Simulation summary

[r2SCAN+rVV10] trigonal BiNbSb2Te6 (P-3m1, no. 164) (remark: the magnetic order is undecided): net magnetic moment μ = 0.16 μ_B/atom
[r2SCAN+rVV10] tetragonal Cs2Hg2CrBr4 (I4/mmm, no. 139): net magnetic moment μ = 0.00 μ_B/atom
[PBE0] cubic Ba6HfO8 (Fm-3m, no. 225): net magnetic moment μ = 0.00 μ_B/atom
[r2SCAN+rVV10] orthorhombic RbGdAgTe3 (Cmcm, no. 63): net magnetic moment μ = 1.12 μ_B/atom
[WC] Fe3Ge (Fm-3m): net magnetic moment μ = 1.31 μ_B/atom [observed: saturation moment per atom 1.323 μB (saturation magnetisation)]
[r2SCAN] orthorhombic Cs2YAlO4 (Pca2_1, no. 29): net magnetic moment μ = 0.00 μ_B/atom
[r2SCAN+rVV10] orthorhombic Pa2O2Cl5 (Cmmm, no. 65): net magnetic moment μ = 0.00 μ_B/atom
[r2SCAN+rVV10] orthorhombic LaCrTe3 (Pnma, no. 62): net magnetic moment μ = 0.00 μ_B/atom
[r2SCAN+rVV10] cubic AlTi4Te8 (F-43m, no. 216): net magnetic moment μ = 0.00 μ_B/atom
[PBE0] bcc Cs: net magnetic moment μ = 0.00 μ_B/atom
[r2SCAN+rVV10] monoclinic Sr2MgTeO6 (C2/m, no. 12): net magnetic moment μ = 0.00 μ_B/atom
[r2SCANh] monoclinic TiPoO4 (P2/c, no. 13): net magnetic moment μ = 0.00 μ_B/atom
[r2SCAN] BeGaHfN3 (Cc): net magnetic moment μ = 0.00 μ_B/atom
[r2SCAN] tetragonal Fe3Co7 (P4/mmm, no. 123): net magnetic moment μ = 2.18 μ_B/atom
[optB86b-vdW] CO2 (Ima2): net magnetic moment μ = 0.00 μ_B/atom
[r2SCAN+rVV10] monoclinic Mn5PtAs2 (C2, no. 5): net magnetic moment μ = 0.00 μ_B/atom
[HSE06] monoclinic GeSbTe3 (Pc, no. 7): net magnetic moment μ = 0.00 μ_B/atom
[r2SCAN] tetragonal BaCoAuP(100) surface (P4/nmm, no. 129), 5.7 Å film: net magnetic moment μ = 0.06 μ_B/atom
[r2SCAN] C14 Laves phase LuRu2 (remark: the magnetic order is undecided): net magnetic moment μ = 0.07 μ_B/atom
[HSE06+D3] Ga12PoS11 (P321): net magnetic moment μ = 0.00 μ_B/atom
[r2SCAN] NaCrHfTe4 (Cm), spins alternating (001) planes: net magnetic moment μ = 0.00 μ_B/atom
[r2SCAN] orthorhombic BaP10 (Cmc2_1, no. 36): net magnetic moment μ = 0.00 μ_B/atom
[r2SCAN] monoclinic BaLaNbO5 (P2_1/c, no. 14): net magnetic moment μ = 0.00 μ_B/atom
[r2SCAN+rVV10] trigonal NaLiSbCl6 (P-31c, no. 163): net magnetic moment μ = 0.11 μ_B/atom
[r2SCAN] orthorhombic KNiNpS3 (Cmcm, no. 63): net magnetic moment μ = 0.00 μ_B/atom
[HISS] orthorhombic WPtRhCo (Ama2, no. 40), 1 + 1 superlattice: net magnetic moment μ = 0.43 μ_B/atom
[r2SCAN] trigonal BaPuTiO6 (P-31c, no. 163): net magnetic moment μ = 0.22 μ_B/atom
[r2SCAN] Sc12ReCo2Si2Sb (Immm) (remark: the magnetic order is undecided): net magnetic moment μ = 0.00 μ_B/atom
[r2SCANh] hexagonal Mg2W3O8 (P6_3mc, no. 186): net magnetic moment μ = 0.00 μ_B/atom
[LDA] UPtSn (P-62m), +1.5% uniaxial strain along [1-100], other dimensions held: net magnetic moment μ = 0.87 μ_B/atom
[r2SCAN] monoclinic Ca4RhBi (C2/c, no. 15): net magnetic moment μ = 0.03 μ_B/atom
[r2SCAN] hexagonal ScCrC2 (P6_3/mmc, no. 194): net magnetic moment μ = 0.00 μ_B/atom